Simulation summary

When C2 Nb1 Si1 [#115] is calculated with PBEsol, the bulk elastic modulus is 197 GPa. We ran PET-OMAD-S (machine-learned potential) on Bi2 I1 Lu1 O4 [#123] and found that its bulk elastic modulus is 63 GPa. We ran PET-MAD-S 1.6 (machine-learned potential) on Ga1 In2 N4 Y1 [#156] and found that its bulk elastic modulus is 137 GPa. When N2 Nb1 Ti1 [#187] is calculated with r2SCAN, the bulk elastic modulus is 299 GPa. In the lab, BaS (Fm-3m) shows a bulk modulus of 55.6 GPa. When rock-salt BaS [Fm-3m] is calculated with PBEsol, the bulk elastic modulus is 47 GPa. When Al1 Au1 Nb1 [#187] is calculated with r2SCAN, the bulk elastic modulus is 169 GPa. We ran PBEsol on Al1 Ir2 W1 [#123] and found that its bulk elastic modulus is 297 GPa. When Au4 Hg1 P4 Pb1 [#11] is calculated with r2SCAN+rVV10, the bulk elastic modulus is 92 GPa. Measurements on TiO2 (anatase, I41/amd) at ambient pressure find a bulk modulus of 183 GPa. We ran PET-OMAD-S (machine-learned potential) on anatase (titania) (pressurized to 7.5 GPa) and found that its bulk elastic modulus is 197 GPa. We ran PBEsol on zircon-type scandium orthophosphate and found that its bulk elastic modulus is 167 GPa. We ran PET-OMAD-S (machine-learned potential) on Cl1 F3 Rb4 [#221] and found that its bulk elastic modulus is 24 GPa. When ordered AlAs0.25P0.75 [#215] is calculated with PET-OMat-S (machine-learned potential), the bulk elastic modulus is 79 GPa. When InP (F-43m) is measured, the bulk modulus is 71 GPa (from measured elastic constants). When zincblende indium(III) phosphide is calculated with PBEsol, the bulk elastic modulus is 66 GPa. We ran PET-OMAD-S (machine-learned potential) on In2GaAlSb4 [P-42m] and found that its bulk elastic modulus is 44 GPa. We ran r2SCAN on Cu1 Na1 Sb1 [#194] and found that its bulk elastic modulus is 36 GPa. In the lab, CrTaO4 (alloy, P42/mnm) shows a bulk modulus of 181 GPa. We ran PBE on chromium(III) tantalate (CrTaO4) [#109] and found that its bulk elastic modulus is 210 GPa. We ran r2SCAN on Ce1 Pt2 Rh1 [#164] and found that its bulk elastic modulus is 188 GPa. When Cd1 Mg2 O8 Sn1 Zn4 [#1] is calculated with SevenNet-l3i5 (machine-learned potential), the bulk elastic modulus is 101 GPa. We ran r2SCAN on Co8 Ta1 [#139] (spin-paired calculation) and found that its bulk elastic modulus is 275 GPa. When CoAl3 [P4/mmm] is calculated with LDA, the bulk elastic modulus is 114 GPa. We ran LDA on Be1 Hg1 S2 [#160] and found that its bulk elastic modulus is 76 GPa. When As2 Hf1 Li2 [#164] is calculated with r2SCAN, the bulk elastic modulus is 63 GPa. We ran PET-OMAD-S (machine-learned potential) on Co4 Hf1 Sc1 Si4 [#65] and found that its bulk elastic modulus is 176 GPa. Experiment gives ZrO2 (P21/c) a bulk modulus of 159 GPa (powder, 298 K, synchrotron X-ray diffraction under hydrostatic pressure). When m-zirconium oxide is calculated with PET-OMAD-S (machine-learned potential), the bulk elastic modulus is 157 GPa. When NaBiTi2O6 [P4mm] is calculated with r2SCAN+rVV10, the bulk elastic modulus is 86 GPa. In the lab, KMgF3 (Pm-3m) shows a bulk modulus of 75.1 GPa (adiabatic). When cubic perovskite potassium magnesium trifluoride is calculated with PBE, the bulk elastic modulus is 67 GPa. We ran PBEsol on TiTaNbC3 [I4mm] and found that its bulk elastic modulus is 311 GPa. We ran r2SCAN on LiTl [Pm-3m] and found that its bulk elastic modulus is 32 GPa. As measured, LiCl (Fm-3m) has a bulk modulus of 29.65 GPa (rock salt, 295 K, isothermal, ultrasonic pulse). We ran PBEsol on rocksalt lithium chloride and found that its bulk elastic modulus is 35 GPa. We ran PET-OMAD-S (machine-learned potential) on InAl3N2As2 [P-4m2] and found that its bulk elastic modulus is 108 GPa. When LuVO4 (I41/amd) is measured, the bulk modulus is 147 GPa (powder, high-pressure X-ray diffraction in methanol-ethanol). When zircon lutetium vanadate (pressurized to 6 GPa) is calculated with PET-OMAD-S (machine-learned potential), the bulk elastic modulus is 171 GPa. We ran PET-OMat-S (machine-learned potential) on C1 Mo1 N2 Ta2 [#38] and found that its bulk elastic modulus is 304 GPa.